Calculated properties

| crystal | space group | system | measured | functional | result |
|---|---|---|---|---|---|
| Cu8O7 | I-4m2, tetragonal | - | - | r²SCAN | average frequency weighted by the Cu partial VDOS 194 cm-1; average frequency weighted by the O partial VDOS 446 cm-1 |
| Y5AuIn4 | P4/mmm, tetragonal | - | - | r²SCAN | DOS at the Fermi level 0.60 per eV per atom |
| ordered ZnSe0.25S0.25Te0.5 | I-4, tetragonal | - | - | PET-MAD-S 1.6+D3(BJ) (machine-learned potential) | formation energy -0.74 eV atom⁻¹ |
| SrO2 | C2/c | - | - | r²SCAN | maximum polar LO phonon wavenumber 411 cm-1 |
| dimagnesium silicide (Mg2Si) | Fm-3m, cubic | with r2SCAN cell and atomic positions | smallest direct gap = 2.17 eV (roughly, at 77 K, by reflectivity) | evGW0 | calculated minimum direct energy gap 2.70 eV |
| CsRbTlBr3 | P21/m | - | - | r2SCAN+rVV10 | hole effective mass at 9° from the a axis 3.1 m0; mh* along b 7.5 m0; valence-band hole effective mass at an angle of 9° to the reciprocal axis c* 11 m0 |
| IGZO (ZnInGaO4) | R3m, rhombohedral | - | - | r²SCAN | elastic compliance sum S11 + S12 at 0 K 3.55 1/TPa; compliance coefficient S13 (0 K) -1.70 1/TPa; compliance coefficient S33 (0 K) 5.37 1/TPa |
| Ra2LaAsO6 | Fm-3m | - | - | r²SCAN | lowest optical-branch frequency at the BZ center (negative for an imaginary mode) 90.30 cm-1; mean electronic dielectric constant ε∞ 4.273; polarization-averaged long-wavelength refractive index 2.067; ne − no 0.000 |
| CaNiSn3 | Cmmm, orthorhombic | - | - | r²SCAN | average QTAIM charge of Ca 1.40 e; average QTAIM charge of Ni -0.62 e; average QTAIM charge of Sn -0.26 e |
| zinc-blende HgSe | F-43m | Se 3d core level, reference: 2H-NbSe2, in space group 194 | - | r²SCAN | Fermi-referenced EB 53.35 eV; BE shift 0.25 eV; initial-state BE shift 0.32 eV; final-state contribution to the core-level shift -0.07 eV |
| NiTi2S4 | C2/m, monoclinic | - | - | r²SCAN | 46 component of the elastic stiffness tensor in Voigt notation 4.0 GPa |
| In5Ga2P2As5 | Cm, monoclinic | Ge(P) (next to 1 Ga and 3 In), sublattice concentration 1/6 | - | HSE | calculated widest gap in the density of states around EF 0.360 eV; calculated highest occupied to lowest unoccupied eigenvalue gap 0.000 eV |
| NiRu2 | P-3m1, trigonal | constrained to the NiCu2 lattice | - | r²SCAN | ρ(300 K) 10.0 μΩ·cm |
| 4H-carborundum | P6_3mc, hexagonal | nearest-neighbor Ge(Si)–C(i) pair | - | HSE | double donor level (+/2+) above Ev 1.07 eV; double donor level (+/2+) below Ec 2.07 eV; donor level (0/+) above Ev 1.67 eV; donor level (0/+) below Ec 1.47 eV; acceptor level (−/0) above Ev 2.39 eV; acceptor level (−/0) below Ec 0.75 eV |
| CaYCu10 | Pmmm | - | - | r²SCAN | nearest-neighbour Cu–Cu distance 2.47 Å; shortest Y–Cu bond length 2.90 Å; shortest Ca–Cu bond length 2.91 Å |
| MgZn2S3 | Imm2, orthorhombic | temp. 600 K | - | r²SCAN | lattice thermal conductivity along the a axis within a single 100 nm grain 4.8 W/(m·K); b-axis lattice thermal conductivity of a single 100 nm grain 3.6 W/(m·K); c-axis κph within one 100 nm crystallite 3.6 W/(m·K) |
| molybdic anhydride (MoO3) | Cmcm, orthorhombic | - | - | r2SCAN+SOC | Seebeck coefficient Sa of the undoped material at 900 K -118 μV K⁻¹; Seebeck tensor component Sbb at 900 K without doping -86 μV K⁻¹; intrinsic c-axis thermopower at 900 K -836 μV K⁻¹ |
| NbNi9Ge2 | P4/mmm | - | - | r²SCAN | shortest Ni–Ge bond length 2.48 Å; nearest-neighbour Ni–Ni distance 2.50 Å; shortest Nb–Ni bond length 2.53 Å |
| CaSnO2S | P4mm, tetragonal | - | - | mTASK | calculated bandgap 2.06 eV |
| La2Y3LuO9 | P3m1 | +1.6% biaxial strain in the (10-10) plane | - | GGA-PBEsol | strain energy 2.088 meV atom⁻¹; average in-plane stress (σxx + σyy)/2 (tensile > 0) 1.640 GPa |
| Li6NBr3 | Ibca | Li vacancy, site 16f at 0.11 0.11 0.46 | - | HSE | acceptor level (−/0) above Ev 1.71 eV; acceptor level (−/0) below Ec 1.78 eV |
| Ti4Mo2In3C3 | C2/c, monoclinic | - | - | r²SCAN | occupation n_5p per In atom 2.3; band center ε_5p − EF of occupied In states -3.36 eV; occupation n_2p per C atom 3.3; band center ε_2p − EF of occupied C states -4.43 eV |
| BaYBO4 | P2_1/m, monoclinic | - | - | r²SCAN | occupation n_5p per Ba atom 5.9; normalized first moment of the occupied Ba 5p projected density of states about the VBM -10.74 eV; occupation n_4d per Y atom 1.2; normalized first moment of the occupied Y 4d projected density of states about the VBM -2.45 eV; occupation n_2p per B atom 1.0; normalized first moment of the occupied B 2p projected density of states about the VBM -4.17 eV |
| ordered Ga0.5Al0.5As0.75Sb0.25 | R3m, rhombohedral | - | - | evGW0@r2SCAN | calculated bandgap 1.23 eV |